{"formula": "Mg₂TiSiN₄", "sg": "Pmn2₁", "case": "+1.5% biaxial strain in the (001) plane", "xc": "PET-MAD-S 1.6 (machine-learned potential)", "cell volume per atom [Å3/atom]": 11.7}
{"formula": "Rh2O3(II)-type indium oxide", "case": "sulfur-for-oxygen substitution, site 8d at 0.15 0.39 0.4, in the growth that favours it most", "xc": "r²SCAN with HSE06 band edges", "remark": "further charges may be stable", "defect formation energy at the valence band maximum (q = +4) [eV]": -3.83, "defect formation energy at the valence band maximum (q = 0) [eV]": 1.60}
{"formula": "sodium disilicate", "sg": "P2₁/c", "case": "(001) surface plane, terminated by Na over NaO, from the bulk band edges", "xc": "r²SCAN", "surface ionization energy [eV]": 5.27}
{"formula": "yttrium scandium aluminum sulfide YSc₂AlS₆", "sg": "R3", "case": "at 300 K", "xc": "r²SCAN", "cutoff frequency for 50% of the phonon heat transport in 100 nm grains [cm^-1]": 65, "cutoff frequency for 90% of the phonon heat transport in 100 nm grains [cm^-1]": 190}
{"formula": "double perovskite calcium magnesium tungstate", "case": "holes", "xc": "r²SCAN with spin–orbit coupling", "remark": "The holes are so heavy that they may hop rather than move in bands, which the calculation assumes", "thermopower at 900 K for a doping level of 1e+18 cm⁻³ [μV K⁻¹]": 942, "thermopower at 900 K for a doping level of 1e+19 cm⁻³ [μV K⁻¹]": 744, "thermopower at 900 K for a doping level of 1e+20 cm⁻³ [μV K⁻¹]": 546, "thermopower at 900 K for a doping level of 1e+21 cm⁻³ [μV K⁻¹]": 350}
{"formula": "intermetallic Pd₂AgGa₈", "sg": "C2/m", "xc": "r²SCAN", "4p orbital population per Ga atom (occupied states)": 2.0, "centre of gravity of the occupied Ga 4p states with respect to the Fermi energy [eV]": -4.07}
{"formula": "silver orthovanadate", "sg": "Pmn2₁", "xc": "r²SCAN", "convex hull distance ΔE_hull [meV atom⁻¹]": 34, "cohesive energy (E_coh) [eV atom⁻¹]": 4.31, "ρ_calc [g/cm³]": 6.08}
{"formula": "lead mercury tin bromide Pb₂HgSnBr₈", "sg": "P2/m", "xc": "r²SCAN+rVV10", "zz component of the Pb electric-field-gradient tensor in its principal axis system [×10²¹ V/m²]": -4.89, "EFG asymmetry parameter η at the Pb site": 0.89, "zz component of the Sn electric-field-gradient tensor in its principal axis system [×10²¹ V/m²]": 2.64, "EFG asymmetry parameter η at the Sn site": 0.68}
{"formula": "mixed-valence perovskite CsAuCl₃", "xc": "HSE06 with spin–orbit coupling", "ratio of a-axis electrical conductivity to relaxation time at 600 K without doping [×10¹⁸ per Ω m s]": 0.0033, "ratio of a-axis electrical conductivity to relaxation time at 900 K without doping [×10¹⁸ per Ω m s]": 0.11, "c-axis electrical conductivity per relaxation time σ/τ of the undoped material at 600 K [×10¹⁸ per Ω m s]": 0.00027, "c-axis electrical conductivity per relaxation time σ/τ of the undoped material at 900 K [×10¹⁸ per Ω m s]": 0.0088}
{"formula": "CaCuScTe₂S", "sg": "Cmcm", "xc": "r²SCAN", "stiffness matrix element C11 [GPa]": 111, "stiffness matrix element C12 [GPa]": 30.6, "stiffness matrix element C13 [GPa]": 28.0, "stiffness matrix element C22 [GPa]": 93.2, "stiffness matrix element C23 [GPa]": 33.2, "stiffness matrix element C33 [GPa]": 108}
{"formula": "tantalum disulfide", "sg": "R3̄m", "case": "+2% uniaxial strain along [0001]", "xc": "rev-vdW-DF2", "cell volume per atom [Å3/atom]": 19.7, "experimental value": "unstrained TaS2 (Fmm2): volume = 35.06 Å³/atom (diffraction)"}
{"formula": "iron indium gallium boride Fe₆InGaB", "sg": "P6̄", "case": "no spin", "xc": "PBEsol", "electronic density of states near the Fermi level (within about 0.2 eV) [states/eV per atom]": 1.910, "energy relative to the ferromagnetically initialized state [meV per Fe atom]": 321.2}
{"formula": "silver tantalum oxide Ag₂Ta₄O₁₁", "sg": "R3̄c", "case": "chlorine-for-oxygen substitution, site 36f at 0.03 0.28 0.53", "xc": "HSE06", "remark": "further charges may be stable", "charge-state transition level (1+/0) referenced to the VBM [eV]": 4.07, "charge-state transition level (1+/0) under the CBM [eV]": 0.06}
{"formula": "C₈H₇BrO₂Ru", "sg": "P1̄", "xc": "r²SCAN+rVV10", "energy separation ΔE to the next valence band [eV]": 0.02}
{"formula": "intermetallic Mg₂In₃Bi₂", "sg": "C2/m", "xc": "r²SCAN+rVV10", "ratio of absorption cross-section to particle volume for a small sphere suspended in water at wavelengths of 400 to 700 nm [μm²/μm³]": 7.9, "ratio of absorption cross-section to particle volume for a small sphere suspended in water at wavelengths of 700 to 1350 nm [μm²/μm³]": 2.8}
{"formula": "scandium cobalt ruthenium boride ScCo₂RuB", "sg": "P4/mmm", "xc": "r²SCAN", "ratio of absorption cross-section to particle volume for a small sphere suspended in water at wavelengths of 400 to 700 nm [μm²/μm³]": 10, "ratio of absorption cross-section to particle volume for a small sphere suspended in water at wavelengths of 700 to 1350 nm [μm²/μm³]": 3.5}